BaOs4As12 in Im-3 was studied in a learned potential, quasi-harmonic to first order, on a structure that the potential relaxed and DFT didn't, where its mean linear thermal expansivity at 300 K calculated with a machine-learned force field (MLFF) equals 7.4 ppm/°C, its mean linear thermal expansion coefficient from 300 to 1000 K predicted by a machine-learning potential equals 7.8 ppm/°C, its mean Grüneisen constant at 300 K using a machine-learned force field equals 1.50, its αV KT (300 K, ML potential) equals 3.14 MPa/K, its a-axis CTE at 300 K (MLIP) equals 7.4 ppm/°C and its b-axis CTE at 300 K (ML potential) equals 7.4 ppm/°C.
Within r2SCAN+rVV10, NaMgBi in P4/nmm is found to have a DOS effective mass of electrons mde of 0.07 mₑ, a lightest principal electron mass of 0.07 mₑ, a maximum directional electron effective mass of 0.09 mₑ, an interband spacing to the next-higher band at the electron band edge of 0.45 eV, a hole density-of-states effective mass of 2.22 mₑ and a hole effective mass in the lightest direction of 0.27 mₑ.
Al2Ti3S6Cl6 in P-31m was studied in HSE, where its calculated minimum direct band gap equals 1.21 eV.
Within r2SCAN+D4, tellurium monoiodide in C2/m is found to have an average electron effective mass of 0.25 mₑ.
Within GGA-PBE, CaCuBi in P63/mmc is found to have a ΔHf of -0.48 eV/atom.
Within r²SCAN, Sr2PO3F3 in P-1 is found to have a volume per atom of 14.2 Å³/atom.
MgRh2Al in P4/mmm was studied in r²SCAN, where its ΔHf equals -0.89 eV/atom.
FeOsO4 in I41md was studied in r2SCAN+U, where its ρ_calc equals 8.05 g/cm^3.
Li2HfWO6 in R3 was studied in a learned potential, harmonic, on a structure that the potential relaxed and DFT didn't, where its minimum optical mode frequency at Γ from a machine-learning force field (MLFF, imaginary modes negative) equals 145 cm⁻¹, its highest zone-centre mode wavenumber from an ML force field neglecting LO/TO splitting equals 915 cm⁻¹, its phonon ω_min over cell-doubling q (ML potential, < 0 if imaginary) equals 74 cm⁻¹, its imaginary soft-mode frequency from an ML potential (most negative value, 0 if none) equals 0 cm⁻¹, its highest phonon wavenumber calculated with a machine-learning force field equals 922 cm⁻¹ and its mean phonon frequency ⟨ω⟩ (MLIP) equals 377 cm⁻¹.
Cs2P2S6 in Immm was studied in r2SCAN+rVV10, where its ΔHf equals -0.85 eV/atom.
(H3O)2LiAl3F12 in R-3m was studied in r2SCAN+rVV10, where its ρ_calc equals 2.51 g/cm^3, its signed distance to the hull of all other phases (positive above) equals 4 meV/atom and its crystal binding energy relative to isolated atoms equals 4.59 eV/atom.
PbLaTe2I in Pmm2 was studied in HSE06+D3, where its calculated minimum direct band gap equals 1.03 eV, its ρ_calc equals 6.79 g/cm^3 and its signed distance to the hull of all other phases (positive above) equals 89 meV/atom.
Within PET-OMat-S+D3(BJ) (machine-learned potential), a nanosheet of Zn2PBr (two layers, parallel, Br over Br) is found to have a binding energy per unit area between the two layers of 0.271 J/m^2.
Within r²SCAN, LuGaSe2 in R3m is found to have a calculated minimum direct band gap of 1.99 eV.
A nanosheet of GeBrI was studied in GLLB-SC, where its calculated minimum direct band gap equals 4.190 eV.
Li6BeSi2 in P3m1 was studied in GGA-PBE, where its magnetic moment per atom equals 0.00 μB per atom.
Within G0W0@r2SCAN, Na2CoAlO4 in P2/m (start: r²SCAN) is found to have a minimum over k of Ec(k) − Ev(k) in r2SCAN-based G0W0 of 3.35 eV and an energy of the minimum direct gap above Eg in r²SCAN-based G₀W₀ of 0.00 eV.
Within LAK, Ti2Ag in I4/mmm (on the lattice of Ti2Cd) is found to have a calculated E_gap of 0.00 eV.
Bi substituting for Si (site 4 of 4) in Ti3PdSi4 in Pm (25% Bi) was studied in LDA, where its N(E) within ~0.4 eV of EF equals 0.544 states/eV per atom.
HfTi2GeO8 in Imm2 was studied in PBE+U, where its average electron effective mass equals 0.80 mₑ.
BaAgAs in P63/mmc was studied in GGA-PBEsol (remark: without LO-TO splitting), where its top zone-centre optical mode equals 167 cm⁻¹.
NaPF6 in Cmc21 was studied in r²SCAN, where its magnetic moment per atom equals 0.00 μB per atom.
VHfZrNbO8 in I-4 (at 3 GPa) was studied in r²SCAN, where its max. atomic spin moment ms equals 1.488 Bohr magnetons.
MgZn2P2 in R3m was studied in r²SCAN, where its magnetic moment per atom equals 0.00 μB per atom.
Within GGA-PBE, Li8SeO3 in Pm-3m (remark: doubtful: the cell and its end members may not have kept one structure) is found to have a formation energy referenced to the Fm-3m phases of Li2O and Li2Se of 169.6 meV/atom.
CdInGaSe4 in I-4 was studied in r2SCAN+rVV10, where its ρ_calc equals 5.44 g/cm^3, its signed distance to the hull of all other phases (positive above) equals 6 meV/atom and its crystal binding energy relative to isolated atoms equals 3.26 eV/atom.
Within r²SCAN, TaNbC2 in P-6m2 is found to have a N(E) within ~0.2 eV of EF of 0.432 states/eV per atom, an average electron speed at the Fermi level of 6.148 10⁵ m/s, a polarization-averaged intraband plasma energy of 6.339 eV, an ωp (basal plane) of 5.596 eV, a c-axis Drude plasma frequency of 7.611 eV and a ρ × λ (directional average) of 9.053 10⁻¹⁶ Ω m².
Within HSE, HgZnS2 in I-42d is found to have a calculated minimum direct band gap of 1.66 eV.
half-Heusler ScNiSb in F-43m was studied in HSEsol, where its calculated E_gap equals 0.41 eV. In experiments on ScNiSb (F-43m), the band gap is 0.38 eV (Arrhenius fit of resistivity).
Within r²SCAN, Ba3Mn4Rh2As6 in I4/mmm is found to have a highest magnetic moment on any atom of 3.92 Bohr magnetons, a volume magnetization μ0M of 0.00 T, a magnitude of the spin polarization at the Fermi level of 0.0 % and a min(E_non-FM) − EFM of -427 meV per magnetic atom.
rubidium manganese bromide in P63/mmc was studied in r²SCAN, where its ρ_calc equals 4.01 g/cm^3, its signed distance to the hull of all other phases (positive above) equals -17 meV/atom and its crystal binding energy relative to isolated atoms equals 3.17 eV/atom. When it is measured, the density is 4 g/cm³ (CsNiCl3 type, X-ray diffraction).
Ac2MgZrO6 in P21/m was studied in r²SCAN, where its ρ_calc equals 7.90 g/cm^3, its signed distance to the hull of all other phases (positive above) equals 26 meV/atom and its crystal binding energy relative to isolated atoms equals 6.72 eV/atom.